First-principles data

As measured, BeCl2 (Ibam) has a = 5.285, b = 9.807, c = 5.227 Å (diffraction, on the paper's own axes). At the PBE+D3 level, alpha-BeCl₂ (space group Ibam, orthorhombic) shows a lattice constant a of 5.214 Å, a cell length b of 9.841 Å and a c-axis lattice parameter of 5.195 Å. At the r2SCAN level, monoclinic MgTi₂S₄ (space group C2/m, monoclinic) shows a first-neighbor distance r(Ti–S) of 2.42 Å and a first-neighbor distance r(Mg–S) of 2.57 Å. At the r2SCAN level, hexagonal AcIr₃Ge₂ (space group P6/mmm, hexagonal) shows an electron occupation of the 4s subshell per germanium atom of 1.3, a mean energy of the filled germanium 4s states measured from the Fermi level of -10.07 eV, an electron occupation of the 4p subshell per germanium atom of 2.7 and a mean energy of the filled germanium 4p states measured from the Fermi level of -4.63 eV. According to r2SCAN, monoclinic SnP₂O₆ (space group Cc, monoclinic) has a formation enthalpy of -2.11 eV/atom. At the G0W0@r2SCAN+U with spin-orbit coupling level, cubic Fe₂GeO₄ (space group Fd-3m, cubic) (start: r²SCAN+U) shows a QP band gap E_g (G0W0 on r2SCAN+U, with SOC) of 1.97 eV and a splitting between majority- and minority-spin conduction band minima (r²SCAN+U+G0W0, SOC included) of 0.00 eV. According to r2SCAN, orthorhombic Ba₄Pd₃Zn (space group Pmm2, orthorhombic) has an elastic constant C11 of 47.7 GPa, an elastic constant C12 of 20.9 GPa, an elastic constant C13 of 20.5 GPa, an elastic constant C22 of 44.7 GPa, an elastic constant C23 of 21.3 GPa and an elastic constant C33 of 31.0 GPa. At the r2SCAN level, lacunar spinel GeV₄S₈ shows a single-axis rms displacement u_rms (Ge, 0 K) of 0.038 Å, a single-axis rms displacement u_rms (V, 0 K) of 0.043 Å and a single-axis rms displacement u_rms (S, 0 K) of 0.048 Å. At the r2SCAN level, monoclinic AgCuScF₆ (space group C2/c, monoclinic) shows a single-axis rms displacement u_rms (Ag, 0 K) of 0.049 Å, a single-axis rms displacement u_rms (Cu, 0 K) of 0.049 Å, a single-axis rms displacement u_rms (Sc, 0 K) of 0.049 Å and a single-axis rms displacement u_rms (F, 0 K) of 0.071 Å. According to r2SCAN+rVV10, C16H28Cu4I4N4O2S2 (space group P-1) has a magnitude of C_Q(S) of 30.9 MHz and a highest ν_NQR(S) of 16.6 MHz. At the r2SCAN level, Pd5PtBi2 (space group Pbam) shows a N(E_F) of 0.93 per eV per atom. At the r2SCAN+rVV10 level, K2Mg2Se2S (space group C2/m) shows an electric field gradient V_zz at K of 2.70 ×10²¹ V/m², a η_Q(K) of 0.19, a magnitude of C_Q(K) of 3.93 MHz, a highest ν_NQR(K) of 1.98 MHz, an electric field gradient V_zz at Mg of -1.07 ×10²¹ V/m² and a η_Q(Mg) of 0.52. At the HSEsol level, Mn2MoN (space group P-6m2) shows a magnetic moment per atom of 1.45 μB/atom.